Simulation summary

According to G0W0 with spin-orbit coupling, CsTl7(TeO3)4 [P1] has a computed band gap of 3.88 eV.
According to PBEsol+U+V (U and V by linear response), BaFe(SO4)2 [No. 12] has a largest moment of an atom by PBEsol+U+V of 3.44 μB.
At the r2SCAN+rVV10 level, IrSeBr [No. 148] shows a density of 8.92 g/cm³, an energy above competing phases of 45 meV/atom and a cohesive energy of 4.26 eV/atom.
According to HSE, ZnO [F-43m] (+1.5% biaxial strain in the (001) plane) has a computed smallest direct gap of 2.315 eV. When unstrained ZnO (zinc blende, F-43m) is measured, the band gap is 3.27 eV.
According to HSE, Si4P3H7 [R3] has a computed band gap of 3.92 eV.
According to GGA-PBEsol, CdPdF6 [No. 148] (remark: doubtful) has a mean distance to the nearest neighbour of 1.963 Å, a lattice constant c of 14.41 Å and a mean distance from the Pd site to its 6 nearest neighbours of 1.925 Å. As measured, it has c = 14.39 Å.
According to GGA-PBE, KLiSe3 [No. 36] has a magnetic moment of 0.00 μB per atom.
According to PET-OMat-S (machine-learned potential), Pb5C3Ge2 [No. 44] has a bulk modulus of 54 GPa.